DFT (PBE) predicts that rhombohedral RhAgO2 (#166) (remark: doubtful: it relaxed to a cell whose proportions differ from the given one's by over 8%) has a ΔH_f of -0.35 eV per atom.

DFT (r2SCAN) gives orthorhombic PaLiO3 (#71) a ΔH_f of -3.32 eV per atom.

DFT (r2SCAN) gives o-MAX AlMo2TiC2 a ΔH_f of -0.52 eV per atom.

DFT (PBEsol) predicts that tetragonal Al2NiRh (#123) has a ΔH_f of -0.86 eV per atom.

DFT (PBE) predicts that orthorhombic PtScSi (#62) has a ΔH_f of -1.19 eV per atom.

DFT (r2SCAN) gives hexagonal Hg2K (#191) a ΔH_f of -0.28 eV per atom. Experiment gives Hg2K (Imma) a formation enthalpy of -20 kcal/mol (298 K).

DFT (PBE) predicts that orthorhombic YAsTe (#63) has a ΔH_f of -1.12 eV per atom.

DFT (r2SCAN) predicts that monoclinic ZrMgLi2S4 (#12) has a ΔH_f of -1.69 eV per atom.

DFT (r2SCAN) gives cubic FeTc2Ge (#225) a ΔH_f of -0.10 eV per atom.

DFT (PBE) gives cubic NiFeTi2 (#225) a ΔH_f of -0.37 eV per atom. Experiment gives NiFeTi2 (alloy, Pm-3m) a formation enthalpy of -136.8 kJ/mol (300 K, solution calorimetry in liquid Al).

DFT (r2SCAN) gives RhH (Fm-3m) a ΔH_f of 0.05 eV per atom.

DFT (r2SCAN) gives rhombohedral LuSF (#166) a ΔH_f of -3.23 eV per atom.

DFT (r2SCAN) predicts that monoclinic Mg(SCN)2 (magnesium thiocyanate) (#14) has a ΔH_f of -0.29 eV per atom.

DFT (r2SCAN) predicts that PtCuBe5 (P-6m2) has a ΔH_f of -0.24 eV per atom.

DFT (r2SCAN) predicts that orthorhombic TmPS (#62) has a ΔH_f of -1.79 eV per atom.

r2SCAN+D4 predicts that cubic LiI (lithium iodide) (#225) has a ΔH_f of -1.37 eV per atom. Experiment gives it a formation enthalpy of -271 kJ/mol (cubic).

DFT (r2SCAN) gives hexagonal BeIrHf (#189) a ΔH_f of -0.66 eV per atom.

DFT (r2SCAN) predicts that hexagonal AuFe3Zr2 (#194) has a ΔH_f of -0.22 eV per atom.

PET-OMat-S (machine-learned potential) gives B2 AgSc a ΔH_f of -0.28 eV per atom. When AgSc (Pm-3m) is measured, the formation enthalpy is -52.5 kJ/mol.

DFT (r2SCAN) predicts that Ag2SrSnS4 (I222) has a ΔH_f of -0.87 eV per atom.

DFT (PBEsol) predicts that cubic Sn3SiC4 (#215) has a ΔH_f of 0.56 eV per atom.

r2SCAN+U gives CeNiF6 (R-3) a ΔH_f of -3.31 eV per atom.

DFT (PBE) gives LiRu2Si (Fm-3m) a ΔH_f of -0.33 eV per atom.

r2SCAN+rVV10 predicts that trigonal BiLi2NaS3 (#156) has a ΔH_f of -1.08 eV per atom.